## ceria (ceric oxide)
derived from HSE06, and from the study of self-trapping (r2SCAN, with the carrier's self-interaction removed), with any spin-orbit correction results
calculated Eg (incl. any SOC shift) − STH level depth: 2.70 eV

## NbCo₄Ag [F4̄3m]
PET-OMat-S (machine-learned potential) results
polycrystalline longitudinal sound velocity: 5.290 km/s
polycrystalline shear wave velocity: 2.741 km/s
ΘD (elastic): 390.6 K

## BiCdO₂Cl [P2₁/m]
revTPSS results
cell parameter a: 6.085 angstrom
cell parameter along the b axis: 4.181 angstrom
unit-cell parameter c: 7.606 angstrom
crystallographic angle β: 100.51 deg
experiment: a = 7.588, b = 4.14, c = 6.059 Å (293 K, powder X-ray diffraction, on the paper's own axes)

## Tl₂GeBr₄ [C2/m]
r2SCAN+rVV10 results
formation energy relative to the convex hull: 27 meV per atom
cohesive energy: 2.88 eV per atom
density ρ: 6.15 g/cc
ΔEf with SOC: -0.729 eV per atom

## Ba₃Hf₂O₇ [I4/mmm], (100) plane strained biaxially by +1.5%
GGA-PBEsol results
εs: 43

## Ti₄Nb₂Mn [C2/m]
r2SCAN meta-GGA results
resistivity–mean free path product along the worst axis: 21.3 ×10⁻¹⁶ Ω m²

## AlRuO₄ [P2₁/c]
HSE06 hybrid DFT results
electronic part of the relative permittivity (εel): 7.52
refractive index: 2.74
birefringence: 0.325
normal-incidence reflectivity from ε∞: 0.217
clamped-ion polarisability: 9.61 Å³ per formula unit

## Sr₁₆Cu₈O₂₃ [P1̄]
r2SCAN+U results
enthalpy of formation: -2.4 eV per atom